## O6RhSbSr2 (space group P21/c, monoclinic), N(O) defect, 4e (0.32, 0.01, 0.26), under optimal growth conditions for forming this defect
r²SCAN with HSE06 band edges results
remark: further charges may be stable
formation energy with Fermi level in mid gap: 3.36 eV

## Ga6Mg2Sn (space group Imm2, orthorhombic)
DFT (r2SCAN) results
nearest neighbours (Ga–Ga): 2.54 Å
nearest neighbours (Mg–Ga): 2.75 Å
nearest neighbours (Ga–Sn): 2.99 Å

## rock-salt cesium hydride (space group Fm-3m, cubic)
vdW-DF-cx results
volume: 31.1 Å³ per atom
measured: volume 32.40 Å³/atom (diffraction)

## AlTi2V2 (space group I4/mmm, tetragonal)
DFT (r2SCAN) results
volume: 15.4 Å³ per atom

## MgFe2O4 (space group Imma)
rVV10 results
formation energy: -1.89 eV per atom
measured: MgFe2O4 (Fd-3m): formation enthalpy -341.4 kcal/mol (298 K)

## BaZrV2O8 (space group C2/m)
DFT (r2SCAN) results
bulk over shear modulus: 1.86
longitudinal sound speed: 4.69 km/s
transverse sound speed: 2.62 km/s
mean sound speed: 2.92 km/s
Debye temperature: 342 K
minimum lattice thermal conductivity: 0.85 W/(m K)

## sodium ditungstate (space group Cmc21, orthorhombic), (010)-oriented surface, Na-terminated, with O beneath, from the bulk band edges
DFT (r2SCAN) results
surface electron affinity: 4.03 eV

## cubic RuAl(110) on cubic Y2O3(110)
r²SCAN+rVV10 results
remark: this method failed a lab check: work of separation
work of separation: 1.37 J/m²

## Al12BaCu6 (space group R-3m, rhombohedral)
DFT (r2SCAN) results
unscreened plasma energy of free electrons: 3.45 eV
least unscreened plasma energy over polarisations: 3.23 eV
lowest plasmon: 13.51 eV
plasmonic quality −ε1/ε2 at 633 nm: 0.32
sunlight absorbed by an opaque piece: 31 %
daylight through a 10 nm film: 13 %

## La5PtZn4 (space group P4/mmm, tetragonal)
DFT (r2SCAN) results
mean Bader basin volume (La): 24.7 Å³
mean Bader basin volume (Pt): 29.8 Å³
mean Bader basin volume (Zn): 26.9 Å³

## Ba2S4Zr (space group I4/mmm, tetragonal)
HSEsol results
lattice constant a: 4.927 Å
lattice constant c: 15.602 Å
measured: a = 4.854, c = 15.911 Å (single crystal, 100 K, single-crystal X-ray diffraction)

## Cl3O2Re (space group Pnnm, orthorhombic)
r²SCAN+rVV10 results
distance to the next valence band: 0.00 eV

## FeNiSb4 (space group P2/m, monoclinic)
DFT (r2SCAN) results
states at the Fermi level: 0.24 per eV per atom

## AsGeInS (space group P3m1, trigonal)
r²SCAN and r²SCAN+rVV10 results
refractive indices for light polarised (across c): 3.133
refractive indices for light polarised (along c): 2.790

## Co2Nb4PdSe12 (space group C2/m, monoclinic), mobile electrons
r²SCAN+SOC results
remark: The undoped crystal's own electrons and holes change the coefficient by 10 μV/K or more up to 10²⁰ per cm³ at 300 K, up to 10²⁰ at 600 K and up to 10²⁰ at 900 K, and the second set's often at heavier doping and lower temperature too. Those values hang on the overlap, and on giving electrons and holes the same relaxation time. r2SCAN can close a real gap
Seebeck coefficient at 900 K (doping 1e+21 per cm³): -44 μV/K

## La3SSb2 (space group P-3m1, trigonal)
r²SCAN+rVV10 results
formation energy: -1.80 eV per atom

## InGa2N3 (space group Cmc21)
DFT (r2SCAN) results
bulk over shear modulus: 1.95
longitudinal sound speed: 6.76 km/s
transverse sound speed: 3.73 km/s
mean sound speed: 4.16 km/s
Debye temperature: 532 K
minimum lattice thermal conductivity: 1.5 W/(m K)

## As4Ni4Sc3 (space group Pm, monoclinic)
DFT (r2SCAN) results
electrons per atom (filled shells, As 4p): 4.0
band centre from the Fermi level (filled shells, As 4p): -3.96 eV

## cubic SrTiO3 (space group Pm-3m), electrons
r²SCAN+SOC results
highest power factor over relaxation time (300 K): 25 ×10¹⁰ W/(m K² s)
highest power factor over relaxation time (600 K): 68 ×10¹⁰ W/(m K² s)
highest power factor over relaxation time (900 K): 110 ×10¹⁰ W/(m K² s)

## ordered In0.5Ga0.5N (space group I-42d, tetragonal)
hybrid DFT (HSE06) results
least vertical distance from the electrons' band to the next, near its edge, in HSE06, up to 5 eV: 2.44 eV

## CuPPtS2 (space group Cmc21, orthorhombic), p-type conduction
HSE06+SOC results
highest power factor over relaxation time (300 K): 3.4 ×10¹⁰ W/(m K² s)
highest power factor over relaxation time (600 K): 8.5 ×10¹⁰ W/(m K² s)
highest power factor over relaxation time (900 K): 15 ×10¹⁰ W/(m K² s)

## As2S3 (space group Pnma)
r²SCAN+rVV10 results
energy above hull: 46 meV/atom
cohesive energy: 3.20 eV/atom
density: 3.71 g/cm³
measured: As2S3 (phase not stated): cohesive energy 3.32 eV per atom (heats of formation), density 3.43 g/cm³ (300 K)

## Ag2GeSeS2 (space group Cmc21)
DFT (r2SCAN) results
remark: signs depend on the cell's orientation
Pockels coefficient (r33): -5.51 pm/V
Pockels coefficient (r51): 5.24 pm/V
Pockels coefficient (r13): 4.39 pm/V
Pockels coefficient (r23): 3.40 pm/V
Pockels coefficient (r42): 2.99 pm/V

## magnesium tetrachloroaluminate (space group C2/c, monoclinic)
r²SCAN and r²SCAN+rVV10 results
highest polar longitudinal frequency: 577 cm-1